| formula | space group | system | functional | volume [Å³/atom] | observed |
|---|---|---|---|---|---|
| MgSc5S6 | C2/m, #12 | - | DFT-r2SCAN | 18 | - |
| Sr3CaHg2Ge2 | P-4m2, #115 | - | DFT (LDA) | 26 | - |
| HfGe4Bi5 | Pm, #6 | - | r2SCAN+rVV10 | 28 | - |
| TaNb3V4Al4 | Pmm2, #25 | +0.5% biaxial strain in the (001) plane | r2SCAN+SOC | 16 | - |
| CsKAuF6 | Cm, #8 | - | DFT-r2SCAN | 18 | - |
| orthorhombic WP | - | - | DFT-PBEsol | 14 | volume = 14.39 Å³/atom (diffraction) |
| SrCu2F6 | C2/m, #12 | - | DFT-r2SCAN | 14 | - |
| CaRh2In2 | P4/mbm, #127 | - | DFT-r2SCAN | 19 | - |